Computed values

Task: estimate the r²SCAN+rVV10 with HSE06 band edges result for ζ-Fe2N-type W2C(101) on a rhombohedral RbErO2(0001) substrate (remark: this method failed a lab check: a barrier's change between two metals on one substrate; 4f levels left out).
Answer: n-type barrier height 4.35 eV and p-type barrier height 0.74 eV

Q: What does r²SCAN shifted to the HSE06 gap give for Na3YPu2S6 [C2/m, No. 12]?
A: The refractive index (589 nm, nearly ⊥ ab plane) is 2.13, the n (λ = 589 nm, E at 6° to a) is 2.39 and the n (E ∥ b, λ = 589 nm) is 2.44.

Q: What does r²SCAN+rVV10 give for As substituting for Se in K5CoSeO2 [P4/mmm] (1 in 4)?
A: The computed widest DOS gap near the Fermi level EF is 0.864 eV and the computed HOMO-LUMO gap is 0.000 eV.

Task: estimate the HSE06 hybrid DFT result for MgZn4S3Te2 [I-4m2, No. 119] (on the lattice of MgCd4S3Te2).
Answer: computed bandgap 1.7 eV

Task: estimate the r²SCAN with HSE06 band edges result for Ni_{Nb} in indium niobate (InNbO4) [C2/m, No. 12] (remark: further charges may be stable).
Answer: (3+/2+) defect level above the top of the valence band 0.33 eV, (3+/2+) defect level below the bottom of the conduction band 4.73 eV, (−/2−) defect level above the top of the valence band 2.16 eV and (−/2−) defect level below the bottom of the conduction band 2.89 eV

Task: estimate the r²SCAN+rVV10 result for C10H5IO3 [P-1, No. 2].
Answer: B0 15 GPa

Task: estimate the r²SCAN+U result for Ba2V3O9 [P21].
Answer: C46 -0.3 GPa

Q: What does r2SCAN meta-GGA give for HfTiCoIn [P4mm, No. 99] (+1% uniaxial strain along [110])?
A: The computed bandgap is 0.0 eV.

Task: estimate the TASK result for K2ScTlI6 [R3, No. 146].
Answer: computed minimum vertical band gap 3.183 eV

Task: estimate the r2SCAN meta-GGA result for Zr3ON [R-3, No. 148].
Answer: C11 352 GPa, C12 111 GPa, C13 122 GPa, C33 337 GPa, C44 106 GPa and C14 -10.5 GPa

Q: What does HSE06 hybrid DFT give for Zr3SiO8 [I-42m, No. 121]?
A: The computed bandgap is 5.7 eV.

Q: What does r²SCAN+SOC give for mobile electrons in Mg2CdZnO4 [I-42m, No. 121]?
A: The thermopower at 300 K for a doping level of 1e+18 cm⁻³ is -330 μV/K, the thermopower at 300 K for a doping level of 1e+19 cm⁻³ is -149 μV/K and the thermopower at 300 K for a doping level of 1e+20 cm⁻³ is -41 μV/K.

Task: estimate the r2SCAN meta-GGA result for W3Fe [Cmmm].
Answer: maximum sphere-projected spin moment 2.63 μB

Task: estimate the HSE06 hybrid DFT result for Ba2SrMoO6 [I4/m].
Answer: computed bandgap 3.6 eV

Q: What does r²SCAN+rVV10 give for NiSn3 [P63/m, No. 176]?
A: The ρ is 8.04 g/cm3, the energy above the convex hull of competing phases is 143 meV/atom, the cohesive energy Ec is 3.81 eV/atom and the electronic density of states at the Fermi level N(EF) is 0.34 per eV per atom.

Task: estimate the r2SCAN meta-GGA result for Nb_{Hf} in a sheet of HfZrS2Te2 (1 in 6).
Answer: substitutional energy 1.9 eV

Task: estimate the r2SCAN meta-GGA result for Ag2ZnSiSe2Te2 [C2].
Answer: V/N 27 Å3/atom

Task: estimate the DFT-LDA result for Hg3HfSe2Br6 [P21/c].
Answer: orientationally averaged effective hole mass (harmonic average) 2.111 m_0

Q: What does r²SCAN shifted to the HSE06 gap give for SrCaYBiO6 [P-1]?
A: The direct optical absorption onset E_onset at 1 μm⁻¹ is 4.17 eV, the computed energy difference ΔE (absorption onset minus band gap) is 0.35 eV, the direct optical absorption onset E_onset at 10 μm⁻¹ is 4.34 eV, the direct optical absorption coefficient α at λ = 589 nm is 0.00 per μm and the ideal PCE at 0.5 μm absorber thickness (direct transitions only) is 0.0 %.

Task: estimate the r2SCAN meta-GGA result for Ca4Au5Si2 [P2/m, No. 10].
Answer: absorption cross section per unit volume of a small sphere in water from 400 to 700 nm 22 μm²/μm³ and absorption cross section per unit volume of a small sphere in water from 700 to 1350 nm 10 μm²/μm³

Q: What does r²SCAN+U give for Ag2CuPt2O6 [C2/m, No. 12]?
A: The energy above the convex hull is 12 meV/atom, the ρ is 8.25 g/cm3 and the DFT+SOC formation energy is -0.612 eV/atom.

Q: What does r²SCAN+U give for chromium niobate (CrNbO4) [C2/m, No. 12] (at 600 K)?
A: The phononic part of the thermal conductivity is 9.7 W/(m·K), the isotopically pure κph is 9.7 W/(m·K), the lattice thermal conductivity at a grain size of 100 nm is 6.6 W/(m·K), the lattice thermal diffusivity αL is 3.2 mm²/s, the ρc_v is 3.01 MJ/(m³ K) and the anharmonic phonon line width in % of frequency (heat-capacity-weighted average) is 2.3.

Q: What does r2SCAN meta-GGA give for Nb2Ir2InSb [I-42d, No. 122]?
A: The 298 K rms displacement ⟨u_c²⟩^(1/2) of niobium atoms is 0.058 Å, the Nb RMS displacement ⊥ c at 298 K is 0.058 Å, the 298 K rms displacement ⟨u_c²⟩^(1/2) of iridium atoms is 0.059 Å, the Ir RMS displacement ⊥ c at 298 K is 0.059 Å, the 298 K rms displacement ⟨u_c²⟩^(1/2) of indium atoms is 0.066 Å and the In RMS displacement ⊥ c at 298 K is 0.067 Å.

Q: What does r2SCAN meta-GGA give for Y2PtCu [Pmn21]?
A: The Cu-site Vzz is -4.95 ×10²¹ V/m², the Cu quadrupolar asymmetry parameter ηQ is 0.60, the absolute value of the nuclear quadrupole coupling constant of copper is 26.3 MHz and the highest-frequency Cu NQR line is 13.9 MHz.

Task: estimate the DFT-LDA result for wurtzite AlN [P63mc] (remark: of the electrons alone, at long wavelengths).
Answer: optical refractive index 2.11 and birefringence δ 0.0523
As measured, it has a refractive index of 2.15 (at 413.3 nm).

Q: What does r²SCAN+rVV10 give for YWN2(111) surface [Pnma, No. 62]?
A: The surface energy per unit area is 2.5 J/m^2.

Q: What does r2SCAN meta-GGA give for Y5O4(SeO3)2Br3 [C2/m, No. 12]?
A: The me* is 1.70 m_0.

Q: What does MS-B86bl give for NaAlSe2 [R-3m, No. 166]?
A: The me* is 0.38 m_0.

Task: estimate the r2SCAN meta-GGA result for melt-quenched amorphous SiYOxNy (Si:Y = 64:36, O:N = 94:6) (remark: a learned potential made the glass).
Answer: E_form -3.106 eV/atom

Q: What does PBEsol+D3 give for bismuth(III) oxide (Bi2O3) [R-3c, No. 167]?
A: The V/N is 16 Å3/atom.
Experiment gives Bi2O3 (P-421c) a volume of 16.91 Å³/atom (diffraction).

Q: What does HSE06 hybrid DFT give for B on Si's site next to Si on N's site in β-Si3N4 [P63/m] (remark: B_Si–Si_N(0) can rearrange into a lower defect; B_Si–Si_N can rearrange into a lower defect)?
A: The (+/0) defect level above the top of the valence band is 1.69 eV and the (+/0) defect level below the bottom of the conduction band is 4.09 eV.

Task: estimate the r2SCAN meta-GGA result for Mg7IrPt2 [P3m1].
Answer: 5d-projected electron count per Ir site in the occupied bands 8.9, centroid of the occupied Ir 5d PDOS (EF = 0) -2.21 eV, 5d-projected electron count per Pt site in the occupied bands 9.6 and centroid of the occupied Pt 5d PDOS (EF = 0) -3.34 eV